Computed values

Formula; Space group; expt.; Method; Result
W4Rh; R-3m, no. 166; -; PBEsol; "elastic constant C33 548.5 GPa; elastic constant C44 99.39 GPa; Drude plasma energy (mean over directions) 5.292 eV; Drude plasma energy (in the basal plane) 5.066 eV; Drude plasma energy (along c) 5.716 eV; resistivity times mean free path, ρλ (mean over directions) 7.522 10⁻¹⁶ Ω m²"
gadolinium hexaboride (GdB6); Pm-3m, no. 221; C44 = 42 GPa (single crystal, 200 K, ultrasonic); optB88-vdW; "elastic constant C33 461 GPa; elastic constant C44 53.8 GPa; elastic constant C66 53.8 GPa"
ZrTa3Ge2; I4mm, no. 107; -; PBEsol; "elastic constant C33 356.4 GPa; elastic constant C44 56.41 GPa; Drude plasma energy (mean over directions) 3.682 eV; Drude plasma energy (in the basal plane) 4.203 eV; Drude plasma energy (along c) 2.312 eV; resistivity times mean free path, ρλ (mean over directions) 20.04 10⁻¹⁶ Ω m²"
CoSnH6; R-3, no. 148; -; r²SCAN; "elastic constant C33 130.0 GPa; elastic constant C44 31.08 GPa; Poisson's ratio (Hill average) 0.178; longitudinal speed of sound in a polycrystal 4.308 km/s; transverse speed of sound in a polycrystal 2.696 km/s; elastic Debye temperature 438.9 K"
HfWC; P31m, no. 157; -; PBEsol; "elastic constant C33 461.5 GPa; elastic constant C44 144.6 GPa; Poisson's ratio (Hill average) 0.275; longitudinal speed of sound in a polycrystal 5.446 km/s; transverse speed of sound in a polycrystal 3.035 km/s; elastic Debye temperature 420.3 K"
lithium gallate (LiGaO2); Pna21, no. 33; -; revPBE+D3; "elastic constant C33 156 GPa; elastic constant C44 47.9 GPa; elastic constant C66 49.0 GPa"
FrBiF6; R-3, no. 148; -; SOGGA; "elastic constant C33 26.14 GPa; elastic constant C44 2.87 GPa; Poisson's ratio (Hill average) 0.279; longitudinal speed of sound in a polycrystal 1.807 km/s; transverse speed of sound in a polycrystal 1.001 km/s; elastic Debye temperature 122.8 K"
Ba2TeCl2; P-3m1; -; PBEsol; "elastic constant C33 45.30 GPa; elastic constant C44 19.29 GPa; Poisson's ratio (Hill average) 0.308; longitudinal speed of sound in a polycrystal 3.430 km/s; transverse speed of sound in a polycrystal 1.805 km/s; elastic Debye temperature 182.8 K"
Rh2AgGa2; P4/mbm; -; PBEsol; "elastic constant C33 294.0 GPa; elastic constant C44 73.15 GPa; Poisson's ratio (Hill average) 0.355; longitudinal speed of sound in a polycrystal 4.936 km/s; transverse speed of sound in a polycrystal 2.343 km/s; elastic Debye temperature 321.5 K"
CdLa2MnO6; R-3, no. 148; -; PBEsol; "elastic constant C33 222.2 GPa; elastic constant C44 26.01 GPa; largest spin moment on one atom 2.690 μB; magnetocrystalline anisotropy (positive for an easy axis) 0.011 meV/atom; magnetocrystalline anisotropy per volume (positive for an easy axis) 0.133 MJ/m³; orbital moment of the most magnetic element -0.027 μB"
iron orthosilicate olivine; -; -; LDA; "elastic constant C33 342 GPa; elastic constant C44 62.6 GPa; elastic constant C66 46.2 GPa"
otavite (cadmium carbonate); -; -; vdW-DF-cx; "elastic constant C33 99.6 GPa; elastic constant C44 34.8 GPa; elastic constant C66 44.5 GPa"
α-quartz-type gallium arsenate; -; C33 = 103.5 GPa (single crystal, Brillouin spectroscopy), C44 = 30.7 GPa (single crystal, Brillouin spectroscopy), C66 = 19.1 GPa (by Brillouin spectroscopy, on a single crystal); B3LYP; "elastic constant C33 81.8 GPa; elastic constant C44 31.3 GPa; elastic constant C66 19.0 GPa"
chalcopyrite copper aluminum disulfide; -; -; LDA; "elastic constant C33 130.0 GPa; elastic constant C44 52.36 GPa; Poisson's ratio (Hill average) 0.323; longitudinal speed of sound in a polycrystal 6.376 km/s; transverse speed of sound in a polycrystal 3.260 km/s; elastic Debye temperature 416.8 K"
zircon (ZrSiO4); -; C33 = 490 GPa (zircon, single crystal, nonmetamict), C44 = 113.1 GPa (single crystal, 295 K, adiabatic), C66 = 48.5 GPa (ultrasonic pulse superposition and phase comparison); vdW-DF3-opt2; "elastic constant C33 456 GPa; elastic constant C44 105 GPa; elastic constant C66 45.9 GPa"
LaAuIn5; P4/mmm, no. 123; -; PBEsol; "elastic constant C33 106.1 GPa; elastic constant C44 23.19 GPa; Poisson's ratio (Hill average) 0.311; longitudinal speed of sound in a polycrystal 3.421 km/s; transverse speed of sound in a polycrystal 1.790 km/s; elastic Debye temperature 204.3 K"